Calculated properties

| crystal | symmetry | system | experiment | functional | remark | result |
|---|---|---|---|---|---|---|
| monoclinic Bi2Se3 | C2/m | - | Bi2Se3 (tetradymite, R-3m): band gap = 0.27 eV (298 K) | r2SCAN+rVV10 | - | computed least direct gap with spin-orbit coupling 0.62 eV |
| orthorhombic Al2GaPt8 | Immm | - | - | r²SCAN | - | energy of formation -0.62 eV/atom |
| orthorhombic La3SbN2 | Pmmn | at 600 K | - | r²SCAN | - | cubic forces at classical thermal displacements percent of harmonic 22; four phonon percent of heat carrying phonons scattering 14; tunnelling percent of conductivity 15 |
| rhombohedral Pu2Br4F | R-3m | - | - | r2SCAN+rVV10 | - | states at Fermi level with spin-orbit coupling 1.25 per eV per atom |
| orthorhombic Zn3Zr3Hf2 | Immm | - | - | r²SCAN | - | mean Bader basin volume (Hf) 21.2 Å³; mean Bader basin volume (Zr) 17.5 Å³; mean Bader basin volume (Zn) 20.3 Å³ |
| Nb3Mo3SnGe | R3 | - | - | r²SCAN | - | elastic constant (C11) 348 GPa; elastic constant (C12) 135 GPa; elastic constant (C13) 147 GPa; elastic constant (C33) 332 GPa; elastic constant (C44) 119 GPa; elastic constant (C14) 19.7 GPa |
| orthorhombic RhMn3Ti4 | Pmmm | - | - | r²SCAN | metallic, and in good metals electrons carry most of the heat | bulk over shear modulus 1.85; longitudinal sound speed 5.66 km/s; transverse sound speed 3.17 km/s; mean sound speed 3.53 km/s; Debye temperature 439 K; minimum lattice thermal conductivity 1.2 W/(m K) |
| orthorhombic AuWTa2 | Cmmm | - | - | r²SCAN | - | energy of formation -0.06 eV/atom |
| triclinic ordered Rb0.5Li0.5HBrCl | P1 | - | - | HSE06 | - | volume 27.4 Å³/atom |
| orthorhombic Ti4SrN6 | Cmcm | - | - | r²SCAN | - | distance to the next valence band 0.00 eV |
| δ-SrSiO3 | - | silicon interstitial (Si_{i}) | - | r2SCAN with HSE06 band edges | - | transition level above valence band (+4/+2) 2.63 eV; transition level below conduction band (+4/+2) 3.56 eV; transition level above valence band (+2/+1) 4.06 eV; transition level below conduction band (+2/+1) 2.13 eV; transition level above valence band (+1/0) 4.07 eV; transition level below conduction band (+1/0) 2.12 eV |
| LiNi2P3O10 | P21/m | at 600 K | - | r2SCAN+U | - | lattice thermal conductivity 2.9 W/(m K); isotopically pure lattice thermal conductivity 2.9 W/(m K); lattice thermal conductivity in 100 nm grains 2.5 W/(m K); lattice thermal diffusivity 0.87 mm²/s; isochoric heat capacity 3.36 MJ/(m³ K); heat capacity weighted anharmonic linewidth percent of frequency 4.7 |
| tetragonal VTi2B2 | P4/mbm | - | - | r²SCAN | - | plasma frequency 2.41 eV; rms Fermi velocity 2.21 ×10⁵ m/s; resistivity times mean free path 19.9 ×10⁻¹⁶ Ω m²; lowest plasma frequency 1.96 eV; highest plasma frequency 2.61 eV; resistivity times mean free path along best axis 16.9 ×10⁻¹⁶ Ω m² |
| orthorhombic K2CuCo2S4H | Aem2 | - | - | r²SCAN | - | shear modulus 18 GPa; Young's modulus 46 GPa |
| cubic Zn22Zr | Fd-3m | - | volume = 15.24 Å³/atom (diffraction) | r²SCAN | - | volume 14.7 Å³/atom |
| orthorhombic SO2 | P212121 | +4.5% shear strain between [001] and [010] | - | HSE06+BSE | - | binding energy of the lowest direct exciton 3.632 eV; energy of the lowest bright exciton 3.302 eV |
| hexagonal GaNb4C2As | P-6m2 | - | - | r²SCAN | - | reflectance (450 nm) 50 %; reflectance (550 nm) 52 %; reflectance (633 nm) 49 %; reflectance (650 nm) 49 % |
| hexagonal YCu5(10-10) deposited on cubic Ge(100) | - | - | - | r2SCAN+rVV10 | - | shortest distance across 2.41 Å; interface dipole -1.21 eV |
| orthorhombic GaPt2Mg6 | Immm | - | - | r²SCAN | - | interband ε2 (3 eV) 6.8; interband ε2 (5 eV) 3.3 |
| tetragonal Ti2Nd2O5Se2 | I4/mmm | - | - | r²SCAN | - | volume 16.6 Å³/atom |
| scheelite-type TcAgO4 | - | - | - | HSE06 | - | computed least direct gap 2.93 eV |
| Hg(IO3)2 | P21 | - | - | r2SCAN+rVV10 and r2SCAN | - | electron Frohlich coupling 5.11; electron polaron binding 199 meV; hole Frohlich coupling 4.72; hole polaron binding 183 meV; mean longitudinal polar phonon 36 meV |
| trigonal SnZnSeTe | P3m1 | - | - | rVV10 | - | elastic constant C44 6.99 GPa; Poisson's ratio (Hill average) 0.323 |
| FeRh5In4 | P4/mmm | - | - | r²SCAN | - | plasma frequency 3.32 eV; rms Fermi velocity 4.49 ×10⁵ m/s; resistivity times mean free path 23.3 ×10⁻¹⁶ Ω m²; lowest plasma frequency 2.41 eV; highest plasma frequency 3.70 eV; resistivity times mean free path along best axis 19.9 ×10⁻¹⁶ Ω m² |
| tetragonal ordered CaGe0.5Si0.5N2 | I-4 | - | - | r²SCAN | - | computed smallest direct gap 4.314 eV |
| orthorhombic Ga2Pd4YLa | Pmc21 | - | - | r²SCAN | - | mean Bader charge (La) 1.50 e; mean Bader charge (Y) 1.76 e; mean Bader charge (Pd) -0.88 e; mean Bader charge (Ga) 0.12 e |
| tetragonal KAgO(110) deposited on TiO2(101) (I41/amd) | - | - | - | r2SCAN+rVV10 | - | work of separation 1.02 J/m²; shortest distance across 2.05 Å; interface dipole -4.16 eV |
| rock-salt ScP | - | - | formation enthalpy = -343 kJ/mol, or -1.78 eV/atom (298 K, Knudsen effusion at 1767-2209 K) | MS2 | - | energy of formation -1.63 eV/atom |
| orthorhombic Au3SiBi | Imma | - | - | r²SCAN | - | absorption of a small sphere in water (400 to 700 nm) 14 μm²/μm³; absorption of a small sphere in water (700 to 1350 nm) 4.2 μm²/μm³ |
| monoclinic ordered Rb0.2Na0.8I | C2/m | neutral iodine vacancy (V_{I}) (next to 4 Na and 2 Rb), 30-atom cell | - | PBEsol | doubtful: the moment doesn't fit the electron count, so bands are partly filled on this k-mesh | computed widest gap near the Fermi level 2.853 eV; computed gap between filled and empty levels 0.000 eV |
| tetragonal Au4AgSr2Ge3 | P-4m2 | - | - | r²SCAN | - | interband ε2 (0.5 eV) 67; interband ε2 (0.75 eV) 36; interband ε2 (1 eV) 19; interband ε2 (1.25 eV) 14; interband ε2 (1.5 eV) 14; interband ε2 (2 eV) 20 |
| cubic PrCd(110)/orthorhombic SrY2O4(101) stack | - | - | - | r2SCAN+rVV10 with HSE06 band edges | this method failed a lab check: a barrier's change between two metals on one substrate; 4f levels left out | electron barrier 1.31 eV; hole barrier 3.99 eV |